At the r2SCAN meta-GGA level, Cu2 In2 S6 Si1 (Cc) (remark: without LO-TO splitting) shows a maximum zone-center phonon frequency (no LO-TO splitting) of 580 1/cm.
According to DFT (PBEsol), Ga2Al3N5 (I4/mmm) (at 6 GPa) (remark: without LO-TO splitting) has a maximum zone-center phonon frequency (no LO-TO splitting) of 784 1/cm.
At the r2SCAN meta-GGA level, delafossite copper aluminum dioxide (R-3m) (uniaxially strained by +1.6% along [11-20]) (remark: without LO-TO splitting) shows a maximum zone-center phonon frequency (no LO-TO splitting) of 769 1/cm. In experiments on unstrained CuAlO2 (rhombohedral delafossite, R-3m), the highest zone-centre phonon is 767.2 cm⁻¹ (Raman spectroscopy).
According to r2SCAN meta-GGA, Se4 Sn1 Zr1 (I-4) (remark: without LO-TO splitting) has a maximum zone-center phonon frequency (no LO-TO splitting) of 264 1/cm.
According to PET-MAD-S 1.6 (machine-learned potential), ordered K<sub>3</sub>AuI<sub>0.5</sub>Br<sub>1.5</sub> (C2) (remark: without LO-TO splitting) has a maximum zone-center phonon frequency (no LO-TO splitting) of 137 1/cm.
According to r²SCAN+rVV10, Mn2Se3S (Pm) (remark: without LO-TO splitting) has a maximum zone-center phonon frequency (no LO-TO splitting) of 332 1/cm.
At the r²SCAN+U level, F6 Hg2 Ni2 O1 (Fd-3m) (remark: without LO-TO splitting) shows a maximum zone-center phonon frequency (no LO-TO splitting) of 511 1/cm.
According to DFT (PBEsol), theta-aluminum(III) oxide (remark: without LO-TO splitting) has a maximum zone-center phonon frequency (no LO-TO splitting) of 819 1/cm. As measured, Al2O3 (corundum, R-3c) has a highest zone-centre phonon of 751 cm⁻¹ (ceramic, Raman backscattering).